Li6NI2F (Pmmn) by HSE06 => calculated band gap 3.18 eV
Ag₅PTe₂S₄ (No. 38) by HSE06 + spin-orbit coupling => undoped conductivity over relaxation time (a, 300 K) 0.016 ×10¹⁸ per Ω m s, undoped conductivity over relaxation time (a, 600 K) 0.16 ×10¹⁸ per Ω m s, undoped conductivity over relaxation time (a, 900 K) 0.48 ×10¹⁸ per Ω m s, undoped conductivity over relaxation time (b, 300 K) 0.11 ×10¹⁸ per Ω m s, undoped conductivity over relaxation time (b, 600 K) 1.1 ×10¹⁸ per Ω m s, undoped conductivity over relaxation time (b, 900 K) 2.5 ×10¹⁸ per Ω m s
TlVCl₄ (No. 141) by r2SCAN+U+rVV10 => electrons per atom (filled shells, Tl 6s) 2.0, band centre from the valence band top (filled shells, Tl 6s) -3.59 eV, electrons per atom (filled shells, Tl 6p) 0.7, electrons per atom (filled shells, V 3d) 3.4, band centre from the valence band top (filled shells, V 3d) -2.23 eV, electrons per atom (filled shells, Cl 3p) 5.4
CuSe₃Br (No. 53) by r2SCAN+rVV10 => volume 24.9 Å³ per atom; vs measured: volume = 24.80 Å³/atom (diffraction)
Ag₁₅Hg₂Al₁₅O₃₂ (No. 8) by r2SCAN => formation energy -2.04 eV per atom
GdScS₃ (No. 62) by r2SCAN => elastic constant (C11) 175 GPa, elastic constant (C12) 57.4 GPa, elastic constant (C13) 62.6 GPa, elastic constant (C22) 118 GPa, elastic constant (C23) 46.5 GPa, elastic constant (C33) 116 GPa
amorphous Zr–Si–O (16.7 at.% Zr, 16.7 at.% Si and 66.7 at.% O), B_{Si} center, mean over sites, Fermi level at the valence band's top, against α-rhombohedral B and Si by r2SCAN (remark: the same calculation in HSE06 failed its lab check; a learned potential made the glass) => formation energy (charge 0) 3.75 eV, formation energy (charge -1) 4.15 eV
In₀.₈₁₂₅Al₀.₁₈₇₅As₀.₅P₀.₅/InP, strained to InP (110) by HSE06 + spin-orbit coupling => electron barrier from the first layer into the second -0.034 eV, hole barrier from the first layer into the second 0.172 eV, calculated first layer's gap 1.246 eV, calculated second layer's gap 1.384 eV
SnGe₂Se₂Te (No. 36), (110)-oriented surface, 11.4 Å film by r2SCAN => surface electron affinity 3.64 eV
B2 TiCo by r2SCAN => electrons per atom (filled shells, Ti 3d) 2.9, band centre from the Fermi level (filled shells, Ti 3d) -2.36 eV, electrons per atom (filled shells, Co 3d) 7.8, band centre from the Fermi level (filled shells, Co 3d) -2.66 eV
GdRu₂Ge₂ (No. 139), 99Ru Mössbauer spectrum by r2SCAN => isomer shift against Ru metal (Ru) -0.45 mm/s, quadrupole coupling (Ru) 0.34 mm/s, field gradient Vzz (Ru) 4.44 ×10²¹ V/m², field gradient's asymmetry (Ru) 0.00
TaCoCu₄ (No. 216) by PBEsol+DMFT => calculated band gap 0.00 eV
α-quartz GeO2 (P3121), F on O's site next to Si on Ge's site by HSE06 => net spin moment (charge +1) 0 μB
BaGd₂Si₃O₁₀ (No. 11) by r2SCAN and HSE06 => highest polar longitudinal frequency 1077 cm-1
Ce₂NbWN₆ (No. 14) by r2SCAN => calculated band gap with spin-orbit coupling 0.00 eV
Ba₂CaUO₆ (No. 12), Ca_{U} center by r2SCAN with HSE06 band edges => emission width at 300 K (electron capture at charge -3) 0.64 eV
Th₃Pt₄ (No. 148) by r2SCAN => absorption of a small sphere in water (400 to 700 nm) 15 μm²/μm³, absorption of a small sphere in water (700 to 1350 nm) 5.5 μm²/μm³
ScCoGe, (10-10) film, about 11 Å thick (on the ordered crystal's own axes), with Hf for the outermost Sc by LDA => density of states within about 0.2 eV of the Fermi level 0.793 states/eV per atom
Sc₃Sn₂Si₃ (No. 189) by MS2 (remark: doubtful: it includes the strain energy of another functional's geometry) => energy of mixing from Sc3Si5 and Sc3Sn5 in the P-62m structure 106.3 meV/atom
barium yttrium oxide (BaY₂O₄) (No. 227), (100)-oriented surface, a half-occupied layer of Ba termination above 2 O, from the bulk band edges by HSE06 => surface electron affinity 0.32 eV
CaRh2In (P4/mmm) by r2SCAN => mean Bader basin volume (Ca) 11.3 Å³, mean Bader basin volume (Rh) 20.8 Å³, mean Bader basin volume (In) 17.2 Å³
TiMo₃Mn₂B₄ (No. 38) by r2SCAN => field gradient Vzz (Ti) -1.36 ×10²¹ V/m², field gradient's asymmetry (Ti) 0.51, quadrupole coupling size (Ti) 8.13 MHz, highest NQR line (Ti) 1.70 MHz, field gradient Vzz (Mn) 1.08 ×10²¹ V/m², field gradient's asymmetry (Mn) 0.42
CaAgP₃O₉ (No. 2), holes by r2SCAN + spin-orbit coupling (remark: The holes are so heavy that they may hop rather than move in bands, which the calculation assumes) => Seebeck coefficient at 600 K (doping 1e+18 per cm³) 758 μV/K, Seebeck coefficient at 600 K (doping 1e+19 per cm³) 559 μV/K, Seebeck coefficient at 600 K (doping 1e+20 per cm³) 360 μV/K, Seebeck coefficient at 600 K (doping 1e+21 per cm³) 158 μV/K
C₁₁H₈BrNO₃ (No. 2) by r2SCAN+rVV10 => mean Bader charge (C) 0.37 e, mean Bader charge (H) 0.11 e, mean Bader charge (O) -1.17 e, mean Bader charge (N) -1.24 e, mean Bader charge (Br) -0.15 e